Calculated properties

crystal; symmetry; system; functional; remark; result; observed
Na₃NpO₄; #69; -; r2SCAN+U; -; "calculated lowest direct bandgap 2.08 eV; calculated band gap with SOC 1.90 eV"; -
Ti2CuSi4; Cmcm; (131) surface; r²SCAN; -; surface energy σ 1.83 J/m^2; -
IrMgSn₄; #140; -; r²SCAN; -; "reflectance at 450 nm 58 %; reflectance at 550 nm 60 %; reflectance at 633 nm 61 %; reflectance at 650 nm 61 %"; -
Al₂La₃Zn₄; #12; -; r²SCAN; -; "modulus of elasticity in shear 34.1 GPa; Young modulus 85.7 GPa; transverse contraction ratio 0.26; crystal density 5.73 g/cm³; bulk modulus (K) 57.9 GPa; universal anisotropy index (5G_V/GR + KV/KR − 6) 0.52"; -
NbNi₂Rh; #59; -; r²SCAN; -; "Vzz at the Nb nucleus 2.97 ×10²¹ V/m²; η of the EFG at Nb 0.05; Nb quadrupolar coupling constant CQ (absolute value) 23.0 MHz; highest Nb NQR frequency 3.83 MHz; Vzz at the Ni nucleus -0.54 ×10²¹ V/m²; η of the EFG at Ni 0.35"; -
CrTa₂; #139; +0.5% strain applied along the [110] axis; LDA; -; "density of states N(E) averaged over approximately EF ± 0.2 eV 1.159 states/eV per atom; average band velocity magnitude at EF 3.806 10⁵ m/s"; -
Al₉BaPt; #194; -; r²SCAN; -; calculated band gap 0.00 eV; -
BY; #166; -; r²SCAN; -; bulk resistivity at room temperature 43.0 μΩ-cm; -
Sr2Pd4In3; Cmce; -; r²SCAN; -; "400–700 nm absorption cross section per volume of a sphere in water in the small-particle limit 28 μm²/μm³; 700–1350 nm absorption cross section per volume of a sphere in water in the small-particle limit 5.0 μm²/μm³"; -
Ge₇S₂Se₄SnTe₂; #107; -; r²SCAN; doubtful: it includes the strain energy of another functional's geometry; ΔE_mix vs. P4mm Sn₄SSe₂Te and P4mm Ge₄SSe₂Te -3.801 meV per atom; -
Au₂CuZn₄; #166; -; r²SCAN; -; incompressibility 115 GPa; -
monoclinic C₅Nb₆; -; -; r²SCAN; -; "modulus of elasticity in shear 176 GPa; Young modulus 435 GPa"; -
O₇Si₂SrZr; #14; evaluated at temperature T = 300 K; r²SCAN; -; "a-axis lattice thermal conductivity of a single 100 nm grain 2.7 W m-1 K-1; lattice thermal conductivity κL of an individual 100 nm crystallite along the b axis 2.0 W m-1 K-1; c-axis lattice thermal conductivity of a single 100 nm grain 2.4 W m-1 K-1"; -
I-42d SiO2(100) on R-3m KTbS2(10-14); -; -; r2SCAN+rVV10; -; shortest film–substrate distance 2.13 angstrom; -
AgSbSe; #31; -; r²SCAN; -; volume per atom 25.3 Å³/atom; -
AlGe₄La₂Zn₃; #115; -; r²SCAN; metallic, and in good metals electrons carry most of the heat; "Pugh's ratio B/G 2.70; P-wave velocity VP 4.17 km s⁻¹; transverse acoustic velocity 2.08 km s⁻¹; Debye-averaged speed of sound 2.33 km s⁻¹; T_Debye 254 K; minimal lattice thermal conductivity (k_min) 0.62 W m-1 K-1"; -
rubidium hexafluorozirconate (Rb₂ZrF₆); #164; electron carriers; r2SCAN + spin-orbit coupling; The electrons are so heavy that they may hop rather than move in bands, which the calculation assumes; "absolute Seebeck coefficient S(T = 300 K) at doping level N = 1e+18 cm⁻³ -727 μV/K; absolute Seebeck coefficient S(T = 300 K) at doping level N = 1e+19 cm⁻³ -529 μV/K; absolute Seebeck coefficient S(T = 300 K) at doping level N = 1e+20 cm⁻³ -334 μV/K; absolute Seebeck coefficient S(T = 300 K) at doping level N = 1e+21 cm⁻³ -160 μV/K"; -
H₃KNa₂; #71; -; LDA; -; volume per atom 15.9 Å³/atom; -
film of hexagonal CdS(0001)B on rhombohedral Al₂O₃(0001), fit 2; -; -; r2SCAN+rVV10; -; "W_sep 1.09 J/m^2; shortest film–substrate distance 2.18 angstrom; interface dipole potential step ΔV -0.741 eV"; -
GaRh₂Sr₂; #15; -; r²SCAN; -; "color coordinate L* 77; color coordinate a* -2; CIELAB b* (+ yellow, − blue) 3; CIELAB chroma C* 4"; -
Al₂BaMg₃; #12; -; r²SCAN; -; "color coordinate L* 82; color coordinate a* 1; CIELAB b* (+ yellow, − blue) -5; CIELAB chroma C* 5"; -
SSiTe; #12; temperature: 600, bands: hse06, doping: 19; Boltzmann transport at a constant relaxation time (r2SCAN's bands fitted to HSE06's, with spin-orbit coupling); -; "p-type Seebeck coefficient S (10¹⁹ cm⁻³, 600 K, CRTA) 500 μV/K; transport effective mass at a hole density of 10¹⁹ cm⁻³ and 600 K 2.34 m0; hole Fermi-surface complexity factor (carrier density 10¹⁹ cm⁻³, T = 600 K) 1.1; maximum p-type power factor at 600 K (τ = 10 fs) 15.9 μW/(cm K²); maximum p-type power factor along the best axis at 600 K (τ = 10 fs) 30.4 μW/(cm K²); ratio of the maximum p-type power factor along the best axis to the worst-axis power factor at the same carrier concentration and 600 K 13.2"; -
rock-salt ScN; Fm-3m; holes; HSE06 + spin-orbit coupling; -; "absolute Seebeck coefficient S(T = 300 K) at doping level N = 1e+18 cm⁻³ 484 μV/K; absolute Seebeck coefficient S(T = 300 K) at doping level N = 1e+19 cm⁻³ 290 μV/K; absolute Seebeck coefficient S(T = 300 K) at doping level N = 1e+20 cm⁻³ 123 μV/K; absolute Seebeck coefficient S(T = 300 K) at doping level N = 1e+21 cm⁻³ 31 μV/K"; -
MgRhAuIn; P4mm; -; r²SCAN; -; "average Mg Bader charge 1.62 e; average Rh Bader charge -1.15 e; average Au Bader charge -1.12 e; average In Bader charge 0.66 e"; -
LaCu2Ge2; P4/nmm; -; r²SCAN; -; "interband ε2 at 0.5 eV 65; interband ε2 at 0.75 eV 36; interband ε2 at 1 eV 22; interband ε2 at 1.25 eV 17; interband ε2 at 1.5 eV 13; interband ε2 at 2 eV 17"; -
YAg; Pm-3m; -; PET-OMAD-S (machine-learned potential); -; "Hill shear modulus 27.64 GPa; VRH-averaged elastic modulus E 72.99 GPa; single-crystal elastic constant C11 92.87 GPa; single-crystal elastic constant C12 55.18 GPa; single-crystal elastic constant C44 35.73 GPa; Hill-averaged Poisson ratio 0.320"; C11 102.4 GPa (300 K, experiment quoted from Morris et al. 2004), C12 54 GPa (300 K, experiment quoted from Morris et al. 2004), C44 37.2 GPa (300 K, experiment quoted from Morris et al. 2004)
CdMgSSe; R3m; +0.75% biaxial strain in the (0001) plane; PBEsol; without LO-TO splitting; highest optical phonon frequency at Γ 355 1/cm; -
BCl₂F; #63; external pressure of 1.5 GPa; HSE06+D3; -; lowest zone-centre optic mode frequency (negative when imaginary) 38.50 1/cm; -
disilver trioxide (Ag₂O₃); #43; cobalt-for-silver substitution; r2SCAN with HSE06 band edges; further charges may be stable; "zero-phonon line for hole capture in charge state 0 0.98 eV; Franck–Condon shift for hole capture at charge 0 0.10 eV; photoluminescence peak energy for radiative recombination of a valence-band hole with the defect in charge state 0 0.89 eV; emission FWHM at room temperature for hole capture in charge state 0 0.17 eV"; -
MgNa₄Se₆Si₂; #5; uniaxially strained by -3% along [100], zero transverse strain; PET-OMat-S (machine-learned potential); -; "elastic strain energy 4.187 meV per atom; uniaxial stress (tension positive) -1.887 GPa"; -
Ta4S9Cl8; I4mm; -; r2SCAN+rVV10; -; "Vzz at the Ta nucleus -7.16 ×10²¹ V/m²; η of the EFG at Ta 0.95; Ta quadrupolar coupling constant CQ (absolute value) 549 MHz; highest Ta NQR frequency 106 MHz"; -
O₆ReSr₂Yb; #225; (110) surface, top layer 2 O, then Sr₂YbReO₂; r²SCAN; -; "sphere-integrated magnetic moment of the topmost ytterbium atoms 0.45 μ_B; sphere-integrated magnetic moment of the topmost rhenium atoms 0.37 μ_B"; -